Calculated properties

Q: What does HSE06 give for Be4TeO7 in F-43m, No. 216?
A: The calculated electronic band gap is 3.53 eV.

Q: What does r2SCAN give for BaSr2O3 in P-3m1, No. 164?
A: The electron-phonon contribution to the band gap temperature coefficient at 300 K (fixed lattice) is -0.46 meV/K, the electron-phonon zero-point renormalization of the band gap (fixed lattice) is -370 meV and the electron-phonon renormalization of the band gap at 300 K (fixed lattice) is -427 meV.

Task: estimate the r²SCAN with HSE06 band edges result for N vacancy in Zn2AlO2N in Cmc21 (in equilibrium with the phases into which the crystal would decompose) (remark: further charges may be stable).
Answer: defect formation energy of the +3 charge state for E_F at the valence band edge -1.24 eV, defect formation energy of the +2 charge state for E_F at the valence band edge -0.13 eV and defect formation energy of the +1 charge state for E_F at the valence band edge 0.73 eV

Task: estimate the r²SCAN+U result for a chemically disordered alloy of LaxY1−xVO3 (x = 0.625) in P2_1/c, No. 14.
Answer: formation energy per atom -3.26 eV atom⁻¹

Q: What does PBEsol give for ordered Cs0.4Na0.6H in C2/m, No. 12?
A: The lowest optical phonon frequency at Γ (imaginary shown as negative) is 49.69 cm⁻¹, the mean electronic dielectric constant ε_∞ is 3.442 and the directionally averaged long-wavelength refractive index is 1.855.

Task: estimate the r2SCAN result for NbFe4Pd in F-43m, No. 216.
Answer: N_4d(E_F) of Nb in states/(eV·Nb atom) 0.70, N_3d(E_F) of Fe in states/(eV·Fe atom) 0.32 and N_4d(E_F) of Pd in states/(eV·Pd atom) 0.15

Task: estimate the r2SCAN result for Cr6GaSi in Pm-3, No. 200 (remark: metallic, and in good metals electrons carry most of the heat).
Answer: Pugh's ratio B/G 0.79, longitudinal sound velocity 6.07 km/s, shear-wave speed c_s 4.17 km/s, Debye sound velocity v_D 4.54 km/s, Debye temperature θ_D 584 K and glass limit of κ_lat 1.5 W/mK

Task: estimate the r²SCAN+rVV10 result for HCFC-31 in P2_1, No. 4.
Answer: Pugh's ratio B/G 1.67, longitudinal sound velocity 3.10 km/s, shear-wave speed c_s 1.79 km/s, Debye sound velocity v_D 1.99 km/s, Debye temperature θ_D 255 K and glass limit of κ_lat 0.69 W/mK

Task: estimate the HSE06 result for the (100) surface of Mn3Al2B2 in Cmmm (5.7 Å film) (remark: doubtful: the cells may differ in a second way, such as a distortion that only some of them made, so their differences needn't come from the stated change).
Answer: total magnetic moment per atom 1.08 μ_B/atom

Q: What does r2SCAN give for Ag2RuO4 in Pnma, No. 62?
A: The DOS effective mass m_d* of the conduction band is 4.4 m_0, the effective conduction band density of states (300 K) is 2.3e+20 cm^-3, the E(next same-spin CB) − E(lowest CB) is 0.07 eV, the m_h* is 4.8 m_0, the hole DOS mass m_dh is 7.4 m_0 and the effective DOS N_v (T = 300 K) is 5.1e+20 cm^-3.

Q: What does an estimate of Ce³⁺'s light (r²SCAN+U ΔSCF and a learned potential's force constants) give for Ba3SrSb2O9 in P-1, No. 2?
A: The predicted Stokes shift ΔS of the Ce³⁺ activator is 0.33 eV and the estimated FWHM of each of the two Ce³⁺ emission bands at 300 K is 261 meV.

Task: estimate the r2SCAN result for LaCuH4 in P2_1/m, No. 11.
Answer: plasma frequency ω_p 1.07 eV, Fermi-surface rms average of v_F 3.25 ×10⁵ m/s, product of electrical resistivity ρ and carrier mean free path λ 148 ×10⁻¹⁶ Ω m², minimum plasma frequency 0.72 eV, largest principal value of ω_p 1.29 eV and resistivity–mean free path product along the best axis 108 ×10⁻¹⁶ Ω m²

Q: What does PBEsol give for PbCoS2 in P4/nmm, No. 129 ((110)-layered antiferromagnetic order)?
A: The mass density is 7.423 g/cm3 and the nearest-neighbor distance averaged over all atoms is 2.400 Å.

Q: What does optB88-vdW give for chalcopyrite cadmium tin arsenide?
A: The isotropic modulus of rigidity is 22.0 GPa, the Young's modulus (isotropic average) is 57.5 GPa, the isotropic transverse contraction ratio is 0.304, the stiffness matrix element C11 is 68.0 GPa, the stiffness matrix element C12 is 39.6 GPa and the stiffness matrix element C13 is 39.7 GPa.
Experiment gives CdSnAs2 (I-42d) a Young's modulus of 75.3 GPa.

Q: What does r2SCAN give for Ca2Au2Sn3 in C2/m, No. 12?
A: The plasma frequency ω_p is 5.23 eV, the Fermi-surface rms average of v_F is 7.43 ×10⁵ m/s, the product of electrical resistivity ρ and carrier mean free path λ is 14.3 ×10⁻¹⁶ Ω m², the minimum plasma frequency is 4.26 eV, the largest principal value of ω_p is 6.06 eV and the resistivity–mean free path product along the best axis is 11.1 ×10⁻¹⁶ Ω m².

Q: What does HSE06 + SOC give for Ba3Hf2Se7 in I4/mmm, No. 139?
A: The Seebeck coefficient along a at zero doping and T = 600 K is -697 μV/K, the Seebeck coefficient along a at zero doping and T = 900 K is -483 μV/K, the intrinsic c-axis thermopower at 600 K is 995 μV/K and the intrinsic c-axis thermopower at 900 K is 746 μV/K.

Task: estimate the r2SCAN result for HfNiGe in P2_1/m, No. 11.
Answer: formation energy per atom -0.78 eV atom⁻¹

Task: estimate the HSE06 + SOC result for the In0.5625Ga0.4375As0.875Sb0.125/InAs1−xSbx (x = 0.625) heterojunction, (001) orientation, at the in-plane lattice constant of Al0.6875Ga0.3125Sb (remark: a layer has next to no gap).
Answer: ΔE_c (InAs0.375Sb0.625 relative to In0.5625Ga0.4375As0.875Sb0.125) 0.252 eV, ΔE_v (In0.5625Ga0.4375As0.875Sb0.125 relative to InAs0.375Sb0.625) -0.309 eV, calculated bandgap of In0.5625Ga0.4375As0.875Sb0.125 0.031 eV and calculated bandgap of InAs0.375Sb0.625 -0.025 eV

Task: estimate the r²SCAN+rVV10 result for Rb5KBi2 in P-6m2.
Answer: K–Bi nearest-neighbor distance 3.65 Å, Rb–Bi nearest-neighbor distance 3.65 Å and Rb–Rb nearest-neighbor distance 3.78 Å

Q: What does rev-vdW-DF2 give for Ge8SiC7 in P3m1, No. 156 (under 0.5 GPa)?
A: The volume per atom is 13.7 A^3/atom.

Task: estimate the HSE06 result for Cl on O's site in Te2SO7 in Pmn21 (site 2a at 0 0.71 0.67) (remark: The perfect crystal gains by a distortion that a defect or a carrier set off in another calculation, so it is probably unstable at 0 K, and these numbers are for the undistorted form).
Answer: (+/-) defect level above the top of the valence band 2.98 eV and (+/-) defect level below the bottom of the conduction band 1.47 eV

Q: What does r²SCAN+rVV10 give for P42/mnm CrO2(100) on P4/nmm Bi2OS2(001) (remark: this method failed a lab check: work of separation)?
A: The work of separation is 0.424 J m-2.

Task: estimate the r2SCAN result for InGa2Al3As4BiSb in Cm, No. 8.
Answer: formation energy per atom -0.33 eV atom⁻¹

Q: What does r2SCAN give for Cu3AuSn in P2_13, No. 198?
A: The unscreened intraband plasma energy is 5.20 eV, the lowest plasmon excitation energy is 11.53 eV, the localized surface plasmon resonance quality factor −ε_1/ε_2 at 633 nm is 1.7, the solar absorptance at zero transmittance is 21 %, the daylight transmittance of a 10 nm film is 33 % and the mean imaginary part of the interband dielectric function from 800 to 2500 nm is 71.

Q: What does r2SCAN give for a neutral palladium-site vacancy (V_Pd) in CaPd5P2 in Immm, No. 71 (8l site at (0, 0.2, 0.35), under Pd-rich conditions)?
A: The formation energy E_f is 1.11 eV.

Task: estimate the r²SCAN+U result for rubidium vanadyl phosphate in P2_12_12_1, No. 19.
Answer: magnetic moment at the V site 0.71 μ_B

Task: estimate the r2SCAN result for BaNd2In2O7 in P4_2/mnm, No. 136.
Answer: maximum phonon wavenumber 681 cm⁻¹, average phonon frequency 275 cm⁻¹, Θ_D from the first moment of the phonon DOS 527 K, widest gap in the phonon density of states 0 cm⁻¹, zero-point energy correction 51.1 meV per atom and constant-volume specific heat capacity at 298 K 0.328 kJ/(kg K)

Task: estimate the r²SCAN+rVV10 result for La6GeSe4 in Cmcm, No. 63.
Answer: avg. Bader charge (La) 1.36 e, avg. Bader charge (Ge) -2.07 e and avg. Bader charge (Se) -1.53 e

Q: What does r2SCAN give for TmFe2O4 in R-3m, No. 166?
A: The formation energy per atom is -2.41 eV atom⁻¹.

Task: estimate the r²SCAN+rVV10 shifted to the HSE06 gap result for C16H16N2O in P-1.
Answer: direct absorption onset at α = 1 μm⁻¹ 3.08 eV, calculated onset energy in excess of the band gap E_g 0.09 eV, direct absorption onset at α = 10 μm⁻¹ 3.08 eV, direct contribution to the absorption coefficient at 589 nm 0.00 per μm and ideal PCE at 0.5 μm absorber thickness (direct transitions only) 3.4 %

Q: What does r2SCAN give for V2Ni5Pt5 in C2/m, No. 12?
A: The total magnetic moment per atom is 0.09 μ_B/atom.

Task: estimate the r²SCAN+rVV10 result for niobium tetrafluoride in I4/mmm, No. 139.
Answer: average vibrational frequency of the niobium atoms 245 cm⁻¹ and average vibrational frequency of the fluorine atoms 295 cm⁻¹